Values from experiment

## RbZnBP2O8 (P-1, 26 atoms per cell, diffraction)
Experimental results
unit-cell volume: 353.4 Å³

## YCuSi (P63/mmc, Z = 2, diffraction)
Experimental results
unit-cell volume: 110.9 Å³

## NaMnCl3 (ilmenite type, R-3, hexagonal axes, 30 atoms per cell, single crystal, single-crystal X-ray diffraction)
Experimental results
unit-cell volume: 700.8 Å³

## CeO2 (fluorite, Fm-3m, Z = 4, ceramic, XRD)
Experimental results
unit-cell volume: 158.8 Å³